Computed values

TASK predicts that Al2BP3 (space group P3m1) (at 6 GPa) has a calculated band gap of 1.57 eV.
HSEsol predicts that barium manganese arsenide (space group I4/mmm) has a calculated band gap of 0.93 eV. In the lab, it shows a band gap of 0.86 eV (single crystal, infrared transmission).
HSE06 hybrid DFT predicts that Mn2CoN2 (space group I4/mmm) has a calculated band gap of 0.00 eV.
GW (G0W0 from HSE06) gives ordered Mg0.25Zn0.75S (space group P-43m) a calculated band gap of 4.14 eV. In experiments on Mg0.25Zn0.75S (alloy, P63mc), the band gap is 3.95 eV (film, 300 K, optical transmission).
r2SCAN meta-GGA gives Li2SbAsS4 (space group Imma) a calculated band gap of 1.30 eV.
HSE06 hybrid DFT predicts that Sr2SnSeS3 (space group Ama2) has a calculated band gap of 3.19 eV.
r2SCAN meta-GGA predicts that Ga3Ni2Dy (space group P6/mmm) (remark: 4f levels left out) has a calculated band gap of 0.00 eV.
evGW0@r²SCAN gives ZrHf5S2Se10 (space group P1) a calculated band gap of 1.29 eV.
HSE06 hybrid DFT gives Ba3P3O10Cl (space group Pca2_1) a calculated band gap of 7.02 eV.
GW (G0W0 from HSE06) predicts that C6H8Al2O4 (space group P-1) has a calculated band gap of 5.22 eV.
HSE06 hybrid DFT gives lanthanum oxyfluoride (space group F-43m) a calculated band gap of 6.72 eV.
HSE06 hybrid DFT predicts that AuBS2 (space group C2/c) has a calculated band gap of 2.27 eV.
N12-SX predicts that MoNbSeTe3 (space group P3m1) (+3% (0001) biaxial strain, out-of-plane dimension fixed) has a calculated band gap of 0.00 eV.
GLLB-SC gives SbS2 (space group C2/m) ((001)-plane biaxial strain: +3%) a calculated band gap of 1.78 eV.
r2SCAN meta-GGA gives Sb2O13Se4 (space group Pc) a calculated band gap of 2.80 eV.
HSE06 hybrid DFT gives AsS2 (space group P21) a calculated band gap of 2.06 eV.
OFR2 predicts that Ru2Al2Cu (space group P4/m) (1/1 SL) has a calculated band gap of 0.00 eV.
HSE06 hybrid DFT gives Ca2GeTe4 (space group P2_1/m) a calculated band gap of 0.60 eV.
r2SCAN meta-GGA gives the (10-10) facet of TiHfGe (space group P-62m) (t_film = 6.1 Å) a calculated band gap of 0.00 eV.
HSE06 hybrid DFT predicts that HgSrNa2F8 (space group P2/m) has a calculated band gap of 1.02 eV.
rev-vdW-DF2 predicts that the (10-10) surface of La3CSb (space group P63/mmc) (18.1 Å film) has a calculated band gap of 0.00 eV.
HSE06 hybrid DFT gives C8H9CuF8N4Sb (space group P4/nmm) a calculated band gap of 3.67 eV.
HSE06 hybrid DFT gives SnAu6Mg (space group P4/mmm) a calculated band gap of 0.00 eV.
RS-DDH predicts that MgGa2SeSTe2 (space group P1) has a calculated band gap of 2.48 eV.
HSE06 hybrid DFT predicts that CrNaRb2OF5 (space group Fmm2) has a calculated band gap of 2.49 eV.
HSE06 hybrid DFT gives a random substitutional alloy of AgAl0.125Ga0.875Se2 (space group I-42d) a calculated band gap of 1.50 eV.
HSE06, corrected for spin-orbit coupling gives PbVO5SeF (space group Pbca) a calculated band gap of 4.23 eV. Experiment gives PbVO5SeF (orthorhombic) a band gap of 2.69 eV.
HSE06 hybrid DFT predicts that RuCa2P4 (space group Pbca) has a calculated band gap of 1.00 eV.
HSE06 hybrid DFT predicts that PuU2Rb3Te6 (space group C2/m) has a calculated band gap of 1.35 eV.
HSE06 hybrid DFT gives La2TiO5 (space group Cmcm) a calculated band gap of 4.78 eV.
HSE06 hybrid DFT predicts that Na2N8H27P3 (space group P2_1/m) has a calculated band gap of 3.36 eV.
HSE06+D3(BJ) predicts that PF3 (space group Ama2) (at 0.5 GPa) has a calculated band gap of 7.24 eV.